- orthorhombic PdSrO3(111) slab (space group C2221), O-terminated, with SrO beneath, from the bulk band edges: r²SCAN surface ionization energy 5.1 eV
- RbCrO3Cl (space group P21/c), (001) surface, ending in O over O, from the bulk band edges: HSE surface ionization energy 8.5 eV
- beta-MoSi2(0001) slab, MoSi2-terminated, with MoSi2 beneath, from the bulk band edges: r²SCAN surface ionization energy 3.9 eV
- monoclinic SnCaSr2Te4(001) slab (space group P2/m), terminated by a half-occupied layer of SrSn, with 2 Te beneath, from the bulk band edges: HSE surface ionization energy 3.5 eV
- tetragonal Ga3Ir(111) slab (space group P42/mnm), terminated by a half-occupied layer of Ga, with Ga beneath, from the bulk band edges: r²SCAN surface ionization energy 4.6 eV
- monoclinic IrYO4(100) slab (space group P21/c), O-terminated, with Y, O and IrO beneath, from the bulk band edges: r²SCAN surface ionization energy 4.6 eV
- Bi2(SeO3)2(SeO4) (space group C2/c), (110) surface, ending in half a plane of O over O and Se, from the bulk band edges: HSE surface ionization energy 7.9 eV
- monoclinic Pt2CuCa7O12(100) slab (space group C2), terminated by a half-occupied layer of O, with a half-occupied layer of O and 2 Ca beneath, from the bulk band edges: r²SCAN surface ionization energy 5.6 eV
- Ba7Fe(BO3)6 (space group P-1), (100) surface, ending in B over O, from the bulk band edges: r²SCAN surface ionization energy 5.2 eV
- LiBS2O8 (space group Pc), (010) surface, ending in half a plane of O over O, O, O, S, B, Li, O, S, 2 O, O, O, 2 O, S, O, Li, B, S, O, O, O, 2 O and O, from the bulk band edges: HSE surface ionization energy 10.4 eV
- tetragonal InCd2AgS4(110) slab (space group I-42m), AgInS2-terminated, with Cd2S2 beneath, from the bulk band edges: HSE surface ionization energy 6.4 eV
- rutile TiO2(101) slab (space group P42/mnm), O-terminated, with Ti beneath, from the bulk band edges: r²SCAN surface ionization energy 7.0 eV [lab value: TiO2 (P42/mnm): surface ionisation energy 8.2 eV ((110) face)]